Computed values

r2SCAN with HSE06 band edges gives Si_B in tetragonal B2AsP (space group P-4m2) (in the growth that favours it most) (remark: further charges may be stable) a defect formation energy at the valence band maximum (q = +1) of 1.01 eV and a defect formation energy at the valence band maximum (q = 0) of 2.74 eV.
r2SCAN gives tetragonal Zn5TiHf2 (space group I4/mmm) an interband ε2 at 3 eV of 14 and an interband ε2 at 5 eV of 10.
r2SCAN gives tetragonal Zn2Cu2RbAs3 (space group P-4m2) a V/N of 21 Å3/atom.
r2SCAN shifted to the HSE06 gap predicts that orthorhombic Ag4BaS3 (space group Cmcm) has a na(589 nm) of 2.89, a refractive index along the b axis at 589 nm of 3.12 and a refractive index at 589 nm for light polarized along c of 2.84.
r2SCAN gives tetragonal AlMn3 (space group I4/mmm) a principal EFG component Vzz at the Al site of -1.00 ×10²¹ V/m², an Al quadrupolar asymmetry parameter ηQ of 0.00, an abs(CQ) for Al of 3.56 MHz and a max. NQR freq. (Al) of 1.07 MHz.
r2SCAN gives orthorhombic AuAgCa2 (space group Amm2) a DOS(EF) (with SOC) of 0.63 per eV per atom.
WC gives tetragonal USeAs (space group P4/nmm) a net magnetic moment μ of 0.8 μB per atom. When USeAs (P4/nmm) is measured, the saturation moment per atom is 0.43 μB (4.2 K, spontaneous moment from easy-axis magnetisation).
HSE06 gives orthorhombic NpCrGa2O8 (space group Cmmm) a calculated VBM–CBM gap of 2.4 eV.